Simulation summary

α-Ti (P6_3/mmc), biaxial ε∥ = -3.6%, (0001) plane by spline MEAM (force field) -> volume 16.7 Å3/atom; vs observed: unstrained Ti (P63/mmc): volume 17.66 Å³/atom (diffraction)